crystal; symmetry; system; functional; average volume per atom [Å³/atom]; measured
γ-caesium lead iodide; #62; -; hybrid DFT (HSE06); 47.5; volume = 44.39 Å³/atom (293 K, diffraction)
Cu0.254Al0.746; #225; random alloy; DFT (r2SCAN); 14.6; -
Sr2Zn3Al4Ge; P-4m2; -; DFT (r2SCAN); 20.7; -
SnIn3La2; #25; -; DFT (r2SCAN); 29.4; -